DFT results

formula	space group	system	method	remark	calculated bandgap energy [eV]	experiment
Mg2GeSe4	Fd-3m	-	r2SCAN	-	0.00	Mg2GeSe4 (orthorhombic, Pnma): band gap 2.02 eV (single crystal)
rhombohedral Ga5Al2SbAs6	R3m	-	MS2	doubtful: the gap is so narrow that the bands may be crossed or inverted	0.08	-
DyNiSb	F-43m	-	B3LYP	4f levels left out	0.89	band gap 0.13 eV (quoted experiment)
monoclinic C10H8Cl2N2S2Sn	C2/c	-	HSE06	-	3.45	-
monoclinic NbTiGeSi3	C2	on the lattice of HfTiGeSi3	HSE06	-	0.00	-
tetragonal Ba2NpMoO6	I4/m	-	r²SCAN+U	-	0.94	-
orthorhombic MgF2 (magnesium fluoride)	Imma	-	HSE06	-	8.60	MgF2 (P42/mnm): band gap 12.4 eV (reflectance)
hexagonal Zr4HfSiN2	P-6m2	on the lattice of Ti4HfSiN2	r²SCAN+rVV10	-	0.00	-
cubic Fr2KInCl6	Fm-3m	-	HSEsol	-	5.09	-
tetragonal K2SrSnTe4	I-42m	+0.75% uniaxial strain along [100]	HSE06	-	1.75	-
triclinic Ca2Al(OH)6I·2H2O	P1	-	HSE06	-	5.52	-
cubic TaRhPtCu	F-43m	-	WC	-	0.00	-